r2SCAN meta-GGA predicts that K2InCl5·H2O (#62) has an electron density-of-states effective mass of 0.54 m_e, a 300 K effective density of conduction-band states NC of 1e+19 cm⁻³, an energy separation to the next conduction band of 0.45 eV, a hole effective mass mh* of 12 m_e, a mdh* of 10 m_e and a valence band effective density of states Nv at 300 K of 8.1e+20 cm⁻³.
HSE06 hybrid DFT predicts that monoclinic CdSiO3 has a calculated energy band gap of 4.49 eV. In experiments on CdSiO3 (P21/c), the band gap is 5.1 eV (powder, 10 K, synchrotron UV-VUV luminescence excitation edge).
PET-MAD-S 1.6 (machine-learned potential) predicts that In2GaAlS4 (I-4) has a lowest optical phonon frequency at Γ (imaginary shown as negative) of 31.47 cm-1.
r2SCAN meta-GGA gives CaLaAuGe (F-43m) a spectral reflectance R(λ) at 450 nm of 60 %, a spectral reflectance R(λ) at 550 nm of 58 %, a spectral reflectance R(λ) at 633 nm of 48 % and a spectral reflectance R(λ) at 650 nm of 47 %.
r2SCAN+rVV10 predicts that Bi3Se4 (#166) has an unscreened Drude plasma energy of 3.11 eV, a minimum unscreened plasma energy over polarizations of 1.83 eV, a lowest plasmon energy of 7.40 eV, a solar absorptance of an opaque sample of 50 %, a luminous transmittance of a 10 nm thick film of 16 % and a width of the hyperbolic frequency range of 0.04 eV.
DFT (PBEsol) gives Co5Pt4 (#139) a majority-spin plasma energy of 4.8 eV, a N(EF) for majority spin of 0.26 per eV per atom, a λ (majority spin) of 0.15, a majority-spin transport electron-phonon coupling constant of 0.14, a ħω_p (minority spin) of 2.8 eV and a density of states at the Fermi energy in the minority spin channel of 0.97 per eV per atom.
r2SCAN meta-GGA predicts that Sc2NbO5 (#2) has an E_form of -3.40 eV/atom.
an estimate of Ce³⁺'s light (r2SCAN+U ΔSCF and a learned potential's force constants, scaled to measurement) gives SrMg2Ga2N4 (#12) a predicted energy of the 5d–4f luminescence of Ce³⁺ of 2.32 eV.
r2SCAN meta-GGA predicts that the (011) face of Y6Co2Ga (#71) (top layer Ga, then Y and, on the other side, top layer Y, then Co) has an average surface energy of the two slab faces of 1.17 J/m² and an average of the principal surface stresses (mean of both faces, tension positive) of 1.0 N/m.
HSE06+SOC gives BaSi7P10 (P1) an undoped Seebeck coefficient along the best-conducting direction at 900 K of -567 μV K⁻¹, a thermoelectric power of the undoped crystal along its second-best conducting axis at 900 K of -613 μV K⁻¹ and a S (undoped, third-best conducting axis, 900 K) of -609 μV K⁻¹.
DFT (PBEsol) gives ZrMo3Ga2C2 (P3m1) an elastic stiffness coefficient c33 of 285.6 GPa, an elastic stiffness coefficient c44 of 138.8 GPa, a VRH Poisson's ratio of 0.264, a longitudinal wave speed cL in a polycrystal of 6.382 km/s, an aggregate shear-wave velocity VS of 3.614 km/s and a θD from the mean sound velocity of 499.2 K.
r2SCAN+rVV10 gives the (20-1) face of Ge3As2P (#12) (top layer P, then 2 As) a cleavage energy Ecl of 20.9 meV/Å^2 and an average surface stress (fxx + fyy)/2 (positive in tension) of 0.4 N/m.
DFT (PBEsol) predicts that MgCd4SeTe4 (#44) (remark: doubtful) has a static dielectric constant ε0 of 10.9.
Boltzmann equation in PET-MAD, on a structure that the potential relaxed and DFT didn't predicts that Cs4Mg3Cl10 (I4/mmm) (temperature: 300) has a wave-like tunneling fraction of κL at 300 K from the Boltzmann transport equation with a machine learning potential of 23.25 %, a relative weight of the four-phonon channel in the scattering of phonons that carry heat, from MLIP-based Boltzmann transport at 300 K of 10.8 %, a MLIP-BTE mean free path Λ50 at 50% thermal conductivity accumulation at 300 K of 5.0 nm, a κph(300 K) along a from Boltzmann transport with a machine-learned force field of 1.32 W/(m K), a κph,b (300 K, MLIP + BTE) of 1.32 W/(m K) and a MLIP-based BTE lattice thermal conductivity along c at 300 K of 0.65 W/(m K).
r2SCAN meta-GGA gives Ni2CuZn6 (P-3m1) an unscreened Drude plasma energy of 7.44 eV, a minimum unscreened plasma energy over polarizations of 7.25 eV, a lowest plasmon energy of 13.22 eV, a localized surface plasmon resonance quality factor −ε1/ε2 at 633 nm of 0.33, a solar absorptance of an opaque sample of 31 % and a luminous transmittance of a 10 nm thick film of 36 %.
r2SCAN with HSE06 band edges predicts that a S-site vacancy in Bi2O2S (#58) (in the growth that favours it most) (remark: further charges may be stable) has a ΔHf (EF = E_VBM + Eg/2) of -0.40 eV.